AlCoO3 [R-3]
functional: r2SCAN
volume per atom: 8.5 Å3/atom

Os3CsO9 [P6/mmm]
functional: r2SCAN
volume per atom: 13.3 Å3/atom

Cs2TlNiO4 [P-1]
functional: r2SCAN+U
volume per atom: 26.1 Å3/atom

ThPtGe [P-62m]
functional: r2SCAN
volume per atom: 21.6 Å3/atom

W2CO2 [R-3m]
functional: r2SCAN
volume per atom: 11.3 Å3/atom

double perovskite YBa2SbO6 [Fm-3m]
functional: r2SCAN
volume per atom: 15.0 Å3/atom

Ru2WGd [Fm-3m]
functional: r2SCAN
volume per atom: 16.9 Å3/atom

MnK2F5 [P-1]
functional: PBEsol
volume per atom: 16.1 Å3/atom

Hg7Ag2P8Br6 [C2/m]
functional: r2SCAN
volume per atom: 24.8 Å3/atom
measured: volume = 24.31 Å³/atom (173 K, diffraction)

WMoO6 [Pmn21]
functional: r2SCAN
volume per atom: 12.9 Å3/atom

SrAlHO2 [Ima2]
functional: r2SCAN
volume per atom: 11.1 Å3/atom

Th3Be2Si2O4 [I4/mmm]
functional: r2SCAN
volume per atom: 15.4 Å3/atom